Calculated properties

Al3 Au8 In2 (Cmmm)
functional: r²SCAN
electrons per atom (filled shells, Al 3p): 2.4
band centre from the Fermi level (filled shells, Al 3p): -4.80 eV

In1 Ir4 La2 Sb3 (P-4m2)
functional: r²SCAN
reflectance (450 nm): 43 %
reflectance (550 nm): 44 %
reflectance (633 nm): 43 %
reflectance (650 nm): 43 %

Ga2 O5 Ru1 (P2/m)
functional: r²SCAN
volume: 10.5 Å³ per atom

Co1 F9 Ni2 Tl3 (P-3m1)
functional: HSE
calculated least direct gap: 4.54 eV
calculated band gap with spin-orbit coupling: 4.48 eV

CsAlCl4 (Pnma), holes
functional: HSE06 + spin-orbit coupling
remark: The holes are so heavy that they may hop rather than move in bands, which the calculation assumes
Seebeck coefficient at 600 K (doping 1e+18 per cm³): 774 μV/K
Seebeck coefficient at 600 K (doping 1e+19 per cm³): 575 μV/K
Seebeck coefficient at 600 K (doping 1e+20 per cm³): 377 μV/K
Seebeck coefficient at 600 K (doping 1e+21 per cm³): 180 μV/K

Rh2Al5 (P63/mmc)
functional: r²SCAN
plasma frequency: 2.52 eV
rms Fermi velocity: 6.53 ×10⁵ m/s
resistivity times mean free path: 51.2 ×10⁻¹⁶ Ω m²
lowest plasma frequency: 2.09 eV
highest plasma frequency: 2.71 eV
resistivity times mean free path along best axis: 45.5 ×10⁻¹⁶ Ω m²

SmAlO<sub>3</sub> perovskite
functional: r2SCANh
lattice constant a: 5.279 Å
lattice constant b: 7.450 Å
lattice constant c: 5.273 Å
measured: a = 5.29, b = 7.474, c = 5.291 Å (diffraction, on the paper's own axes)

La1 Mn2 Ni3 (Cmmm)
functional: r²SCAN
largest atomic moment: 3.70 μB
magnetisation: 0.00 T
size of the spin polarisation at Fermi level: 0.00 %
lead of parallel spins over the best other order: -22 meV per magnetic atom
measured: La1 Mn2 Ni3 (alloy, P6/mmm): ordered moment = 2.45 μB (for Mn, 30 K, neutron powder diffraction)

Ta3TiRh4 (I4/mmm)
functional: GGA-PBEsol
formation energy: -0.53 eV per atom

Cl1 H2 Lu1 O2 (Pnma), N incorporated on the O sublattice (N<sub>O</sub>) (site 2 of 2), 12.5% N-doped
functional: HSE
remark: doubtful: two programs disagree under PBEsol
largest spin moment on one atom: 0.254 μB

Nb1 Ru1 Ta3 (C2/m)
functional: r²SCAN
permittivity at 633 nm (ε1): -5.3
permittivity at 633 nm (ε2): 29

SrCa2F6 (P-31m)
functional: LDA
lowest optical phonon at the zone centre (negative if imaginary): 50.61 cm⁻¹
mean electronic relative permittivity: 2.183
long-wavelength refractive index (mean over directions): 1.477
birefringence (extraordinary less ordinary index): -0.043

C1 Mo2 (11-20) (R-3m), slab thickness = 10.4 Å
functional: HISS
density of states within about 0.2 eV of the Fermi level: 0.526 states/eV per atom

B1 Ni1 Pd5 (Cm), double counting: fixed, bands: pbesol, kelvin: 600
functional: PBEsol+DMFT at 600 K with a fixed double counting
magnetic ions' share of the states at the poorer edge of the gap by DMFT, taken as 0 if there is no gap or a wide band sets it: 0.00 %

Lu1 Sb1 Zr1 (I4/mmm)
functional: r²SCAN
plasma frequency: 3.43 eV
rms Fermi velocity: 3.47 ×10⁵ m/s
resistivity times mean free path: 15.8 ×10⁻¹⁶ Ω m²
lowest plasma frequency: 2.90 eV
highest plasma frequency: 3.67 eV
resistivity times mean free path along best axis: 13.8 ×10⁻¹⁶ Ω m²

Au4 Ca1 Sn2 Sr1 (R-3m)
functional: r²SCAN
absorption of a small sphere in water (400 to 700 nm): 25 μm²/μm³
absorption of a small sphere in water (700 to 1350 nm): 2.9 μm²/μm³